Compound  Space group  Functional  Remark  Estimated Eem (Ce³⁺, 5d→4f) [eV]
BaAl2O4  #182  an estimate of Ce³⁺'s light (PBEsol ΔSCF and a learned potential's force constants, scaled to measurement)  in a strongly distorted host  3.62